Computed values

compound	symmetry	case	expt.	functional	remark	result
Sc2ZrNi2	P4/mbm	-	-	r2SCAN	-	interband ε2 averaged over 800–2500 nm 35
Cu2ZnTiS4	I-42m	electrons	-	r²SCAN with spin–orbit coupling	The undoped crystal's own electrons and holes change the coefficient by 10 μV/K or more up to 10¹⁸ per cm³ at 600 K and up to 10¹⁹ at 900 K, and the second set's often at heavier doping and lower temperature too. Those values hang on the gap, and on giving electrons and holes the same relaxation time. r2SCAN usually makes a gap too narrow. HSE06 gives these bands a gap of 1.64 eV	Seebeck coefficient (1e+18 cm⁻³ doping, 900 K) -192 μV K⁻¹; Seebeck coefficient (1e+19 cm⁻³ doping, 900 K) -391 μV K⁻¹; Seebeck coefficient (1e+20 cm⁻³ doping, 900 K) -311 μV K⁻¹; Seebeck coefficient (1e+21 cm⁻³ doping, 900 K) -141 μV K⁻¹
Fr1 In1 O8 S2	C2/m, no. 12	-	-	r²SCAN shifted to the HSE06 gap	-	index of refraction at 589 nm along a principal axis tilted 17° from a 1.59; refractive index for 589 nm light polarised parallel to the b-axis 1.60; 589 nm refractive index for polarization 11° off the c-axis 1.62
dolomite-type barium titanium borate	-	electron transport	-	r²SCAN with spin–orbit coupling	-	Seebeck coefficient (1e+18 cm⁻³ doping, 900 K) -784 μV K⁻¹; Seebeck coefficient (1e+19 cm⁻³ doping, 900 K) -586 μV K⁻¹; Seebeck coefficient (1e+20 cm⁻³ doping, 900 K) -388 μV K⁻¹; Seebeck coefficient (1e+21 cm⁻³ doping, 900 K) -199 μV K⁻¹
Mg3 P2 Pd4 Pt3	Cmmm, no. 65	-	-	r2SCAN	-	Im ε_inter at ħω = 3 eV 10; Im ε_inter at ħω = 5 eV 4.9
Ga2 S1 Se2	Cc, no. 9	T/K = 600	-	r2SCAN	-	lattice thermal conductivity κL of an individual 100 nm crystallite along the a axis 1.9 W/m-K; single-grain lattice thermal conductivity κl (b axis, 100 nm grain) 1.6 W/m-K; phonon thermal conductivity in the c direction inside one 100 nm grain 2.5 W/m-K
K4CuMg3F12	Im-3m	-	-	r2SCAN	-	net magnetic moment μ 0.05 μB/atom
diamond cubic Si	Fd-3m	Te on Si's site next to interstitial O	-	r2SCAN	-	double donor level (1+/2+) above Ev 0.45 eV; donor level (0/1+) above Ev 0.72 eV
α-ZnP2O6	C2/c	-	-	GW (G0W0 from r²SCAN)	-	calculated band-gap energy 8.58 eV
Bi1 C2 S1 Sc4	P-6m2, no. 187	-	-	r2SCAN	-	electric field gradient Vzz at S 1.99 ×10²¹ V/m²; EFG asymmetry parameter η at the S site 0.00; S NQCC (absolute value) 3.34 MHz; maximum sulfur nuclear quadrupole resonance (NQR) frequency 1.67 MHz
cerium monosilicide	Pnma, no. 62	-	volume 24.42 Å³/atom (diffraction)	PBEsol	-	average volume per atom 22.3 Å³ per atom
F2 Mg1 S1 Sr1	P4mm, no. 99	-	-	r2SCAN	-	highest LO frequency of the IR-active modes 462 cm^-1
Ba1 Bi2 Pd3	C2/m, no. 12	-	-	r2SCAN	-	shortest Pd–Bi distance 2.78 Å; shortest Ba–Bi distance 3.50 Å; shortest Ba–Pd distance 3.55 Å
Ag1 F6 Fr2 Lu1	Fm-3m, no. 225	-	-	r2SCAN	-	electric field gradient Vzz at Fr 0.00 ×10²¹ V/m²; electric field gradient Vzz at Ag 0.00 ×10²¹ V/m²; electric field gradient Vzz at Lu 0.00 ×10²¹ V/m²; electric field gradient Vzz at F 3.59 ×10²¹ V/m²; EFG asymmetry parameter η at the F site 0.00
amorphous hafnium lanthanum aluminum oxynitride (Hf0.43La0.38Al0.19O1.123N0.395)	-	-	-	r²SCAN+rVV10	a learned potential made the glass	density 7.204 g/cm^3; E-modulus 106.348 GPa; ⟨CN_cation⟩ 5.780; average bond length 2.255 Å; formation energy -3.087 eV/atom
C12H8N4S4Zn	C2/c	-	-	r²SCAN+rVV10	-	electron effective mass 6.50 m_0
tetragonal lanthanum oxyfluoride	P4/nmm, no. 129	-	-	r2SCAN	-	highest LO frequency of the IR-active modes 544 cm^-1
Dy4 Hg1 Se2	I4/mmm, no. 139	-	-	r²SCAN+rVV10	-	bulk modulus K 71 GPa
RbBF4	Pnma	holes	-	r²SCAN with spin–orbit coupling	The holes are so heavy that they may hop rather than move in bands, which the calculation assumes	Seebeck coefficient (1e+18 cm⁻³ doping, 600 K) 948 μV K⁻¹; Seebeck coefficient (1e+19 cm⁻³ doping, 600 K) 750 μV K⁻¹; Seebeck coefficient (1e+20 cm⁻³ doping, 600 K) 551 μV K⁻¹; Seebeck coefficient (1e+21 cm⁻³ doping, 600 K) 353 μV K⁻¹
MgZnTe2	I-42d	-	-	r2SCAN	-	hole polaron binding energy (Fröhlich model) 24 meV; large-polaron binding energy for electrons 12 meV
Al2 Bi1 Ca8	Immm, no. 71	-	-	r2SCAN	-	smallest calcium–calcium separation d_min 3.20 Å; shortest Ca–Al distance 3.25 Å; shortest Ca–Bi distance 3.49 Å
tetragonal CuAl2(101) grown on rhombohedral NiCl2(0001)	-	-	-	r²SCAN+rVV10	this method failed a lab check: work of separation	separation work 0.28 J/m^2
La4Cu6MgS10	P-1	-	-	r2SCAN	-	C11 102 GPa; C12 59.0 GPa; C13 55.4 GPa; C22 151 GPa; C23 55.8 GPa; C33 130 GPa
Ca1 O3 Pd1	Pnma, no. 62	-	-	HSE06	-	calculated band-gap energy 1.56 eV